trigonal SrMnRhO6 (P312), 600 K by r2SCAN meta-GGA → κ_lat 3.2 W/m·K, κ_lat without phonon-isotope scattering 3.2 W/m·K, lattice thermal conductivity of a polycrystal with 100 nm grains 2.8 W/m·K, lattice thermal diffusivity αL 1.1 mm²/s, constant-volume heat capacity 2.92 MJ/(m³ K), heat-capacity-weighted anharmonic linewidth (% of frequency) 3.1
orthorhombic PtNiCu2Al4 (Pmmm) by BEEF-vdW → electronic DOS in a window of about ±0.2 eV centered on the Fermi energy 0.238 states/eV per atom
Pa2SCl8 (C2/m) by r2SCAN+rVV10 → hole density-of-states effective mass 9.9 m₀, VB effective density of states at 300 K 7.9e+20 cm^-3, energy offset between the first and second valence bands 0.22 eV
4H-SiC (P63mc), O on C's site, site 2b at 1/3 2/3 0.44 by HSE06 hybrid DFT (remark: further charges may be stable) → zero-phonon energy for hole capture at a centre of charge +1 2.12 eV, Franck–Condon shift for hole capture at charge +1 0.53 eV, mean phonon energy Eph for capture of a hole by the +1 charge state 69 meV, lower limit of the Huang-Rhys parameter for hole capture at q = +1 7.6, classical nonradiative hole-trapping barrier (defect charge +1 before capture) 1.20 eV, peak photon energy emitted if hole capture by the +1 charge state is radiative 1.59 eV
CoRuSe2 (P-4m2) by r2SCAN+rVV10 → imaginary dielectric function ε2 (interband only) at 0.5 eV 8.2, imaginary dielectric function ε2 (interband only) at 0.75 eV 8.0, imaginary dielectric function ε2 (interband only) at 1 eV 12, imaginary dielectric function ε2 (interband only) at 1.25 eV 17, imaginary dielectric function ε2 (interband only) at 1.5 eV 22, imaginary dielectric function ε2 (interband only) at 2 eV 15
triclinic Ba2V2O7 (P-1) by r2SCAN meta-GGA → formation energy from the elements -3.05 eV/atom
FeNbTe2 (Pmna), (010) surface by r2SCAN meta-GGA → surface energy 0.05 J/m^2
fluorite-type PtSn2 (Fm-3m), Ni substituting for Pt, 1 in 8 by DFT-LDA → electronic DOS in a window of about ±0.4 eV centered on the Fermi energy 0.363 states/eV per atom
tetragonal AgInGeSe4 (I-4), free carriers (electrons) by r2SCAN+SOC → maximum power factor per unit relaxation time (PF/τ) for Seebeck magnitudes ≥ 100 μV/K at 300 K 1.8 ×10¹⁰ W/(m K² s), maximum power factor per unit relaxation time (PF/τ) for Seebeck magnitudes ≥ 100 μV/K at 600 K 4.8 ×10¹⁰ W/(m K² s), maximum power factor per unit relaxation time (PF/τ) for Seebeck magnitudes ≥ 100 μV/K at 900 K 12 ×10¹⁰ W/(m K² s)
orthorhombic Al4SnO7 (Pmn21), interstitial Al (Al_i) by r2SCAN with HSE06 band edges (remark: further charges may be stable) → spectral width of the emission at T = 300 K (h⁺ capture, initial q = +1) 0.64 eV
hexagonal MoS2(0001) on a LaCrO3(110) substrate by r2SCAN+rVV10 → interface separation energy 0.390 J/m^2, shortest nearest-neighbor distance across the interface 3.16 Å, interfacial dipole 0.914 eV
InGaP2(112) [zincblende (110)]/CuInSe2(110) interface, fit 2 by r2SCAN+rVV10 with HSE06 band edges (remark: not checked against measurements) → ΔEv (film relative to the substrate) -0.17 eV, ΔEc (film relative to the substrate) 0.87 eV
monoclinic SrV2O2F8 (C2/m), p-type carriers by HSE06+SOC (remark: The holes are so heavy that they may hop rather than move in bands, which the calculation assumes) → S at carrier concentration 1e+18 cm⁻³ and T = 600 K 857 uV/K, S at carrier concentration 1e+19 cm⁻³ and T = 600 K 659 uV/K, S at carrier concentration 1e+20 cm⁻³ and T = 600 K 460 uV/K, S at carrier concentration 1e+21 cm⁻³ and T = 600 K 261 uV/K
BiBr3 (C2/m) by r2SCAN+rVV10 → stiffness matrix element C11 22.5 GPa, stiffness matrix element C12 10.1 GPa, stiffness matrix element C13 5.6 GPa, stiffness matrix element C22 23.3 GPa, stiffness matrix element C23 5.7 GPa, stiffness matrix element C33 19.1 GPa
orthorhombic LiIO2F2 (Cmcm) by r2SCAN+SOC → VB spin splitting 0.00 meV, valence-band linear Rashba/Dresselhaus spin-splitting coefficient 0.00 eV Å, spin-orbit-induced spin splitting in the conduction band 0.00 meV, spin-splitting coefficient αCB 0.00 eV Å
cubic Ti4Ni2O (Fd-3m) by r2SCAN meta-GGA → elastic stiffness coefficient c33 300 GPa, elastic stiffness coefficient c44 101 GPa, elastic stiffness coefficient c66 101 GPa
alpha-SnO, In–K defect pair (In_Sn–K_Sn) by HSE06 hybrid DFT (remark: shallow levels aren't counted) → highest stable charge state q_max 0 e, lowest stable net charge -2 e
Lu2Ag2Sn (P4/mbm), (310) surface by r2SCAN meta-GGA → surface energy 1.06 J/m^2
cubic Ba4O3F (Pm-3m) by GGA-PBEsol → volume per atom 20.4 Å^3/atom
hexagonal Ti4C2SbS (P-6m2) by r2SCAN meta-GGA → Ti 3d partial density of states at the Fermi level per eV per Ti atom 0.69, C 2p partial density of states at the Fermi level per eV per C atom 0.048, Sb 5s partial density of states at the Fermi level per eV per Sb atom 0.022, Sb 5p partial density of states at the Fermi level per eV per Sb atom 0.40, S 3p partial density of states at the Fermi level per eV per S atom 0.035
tetragonal LaPdAl5 (P4/mmm) by r2SCAN meta-GGA → resistivity × MFP, worst axis 26.3 ×10⁻¹⁶ Ω m²
tetragonal MgAl2GeP4 (I-42m) by r2SCAN meta-GGA → formation energy from the elements -0.57 eV/atom
orthorhombic Mg2(O2)F5 (Cmmm) by HSE06 hybrid DFT → calculated energy gap 2.22 eV
La3RhO6 (R-3), electrons by r2SCAN+SOC (remark: The electrons are so heavy that they may hop rather than move in bands, which the calculation assumes) → maximum S²σ/τ at 300 K 7.1 ×10¹⁰ W/(m K² s), maximum S²σ/τ at 600 K 6.2 ×10¹⁰ W/(m K² s), maximum S²σ/τ at 900 K 4.9 ×10¹⁰ W/(m K² s)
orthorhombic Ca5Sn (Cmmm) by r2SCAN meta-GGA → small-sphere absorption in water over the 400–700 nm range 31 μm²/μm³, small-sphere absorption in water over the 700–1350 nm range 6.9 μm²/μm³
tetragonal YNi2B2C (I4/mmm) by r2SCAN meta-GGA → stiffness matrix element C11 301 GPa, stiffness matrix element C12 146 GPa, stiffness matrix element C13 144 GPa, stiffness matrix element C33 283 GPa, stiffness matrix element C44 67.4 GPa, stiffness matrix element C66 138 GPa; vs experiment: C11 = 284 GPa (single crystal, 300 K, ultrasonic time of flight), C12 = 145 GPa (300 K, time of flight), C13 = 125 GPa (300 K, ultrasound), C33 = 261 GPa (300 K, ultrasound), C44 = 64.4 GPa (300 K, ultrasound), C66 = 142 GPa (single crystal, 300 K, resonant ultrasound spectroscopy)
P42/nmc ZrO2(001) on Pnma CaSnO3(010) by r2SCAN+rVV10 with HSE06 band edges → ΔEv (film relative to the substrate) -0.26 eV, ΔEc (film relative to the substrate) 1.22 eV
Ba2(C2O4)2·7H2O (C2/c) by r2SCAN+rVV10 shifted to the HSE06 gap → direct-transition absorption onset at α = 1 × 10⁴ cm⁻¹ 5.63 eV, calculated absorption onset relative to the band gap 0.18 eV, direct-transition absorption onset at α = 10 × 10⁴ cm⁻¹ 6.58 eV, direct-transition absorption coefficient α(589 nm) 0.00 per μm, ideal solar cell efficiency for a 0.5 μm thick absorber with direct absorption only 0.0 %
(110)-oriented monoclinic YCuSi3 surface (P2/m), 8.4 Å thin film by GGA-PBEsol → electronic DOS in a window of about ±0.2 eV centered on the Fermi energy 0.230 states/eV per atom
tetragonal VCoGa2 (P4/mmm) by r2SCAN meta-GGA → magnitude of the Co quadrupole coupling constant 39.9 MHz, highest ν_NQR(Co) 8.50 MHz, principal EFG component Vzz at the Ga site -3.18 ×10²¹ V/m², Ga quadrupolar asymmetry parameter ηQ 0.10, magnitude of the Ga quadrupole coupling constant 13.1 MHz, highest ν_NQR(Ga) 6.58 MHz
orthorhombic Ti3GaC (Cmmm) by r2SCAN meta-GGA → principal EFG component Vzz at the Ga site 3.84 ×10²¹ V/m², Ga quadrupolar asymmetry parameter ηQ 0.16, magnitude of the Ga quadrupole coupling constant 15.9 MHz, highest ν_NQR(Ga) 7.98 MHz, principal EFG component Vzz at the C site -0.39 ×10²¹ V/m², C quadrupolar asymmetry parameter ηQ 0.86
2H-YCuO2 (P63/mmc), electrons by HSE06+SOC → maximum S²σ/τ at 300 K 12 ×10¹⁰ W/(m K² s), maximum S²σ/τ at 600 K 35 ×10¹⁰ W/(m K² s), maximum S²σ/τ at 900 K 59 ×10¹⁰ W/(m K² s)